Computed values

CaY2S4 [Pnma]
functional: a hybrid's calculation of manganese's light (HSE06 ΔSCF on r2SCAN+U's structure, scaled to measurement)
Mn²⁺ emission energy: 2.181 eV

Si(100) contacted by Zr5Si3, with segregated Sb
functional: r2SCAN with HSE06 band edges
remark: this method failed its lab check
electron barrier height: 0.27 eV
hole barrier height: 0.85 eV

tetragonal Sc4TiCo5 [P4/mmm]
functional: r2SCAN
d(log moment)/d(log volume): 2.07
bulk modulus −V(∂P/∂V): 111 GPa

orthorhombic TlMnVS3 [Cmcm]
functional: r2SCAN
CBM effective mass: 1.30 m0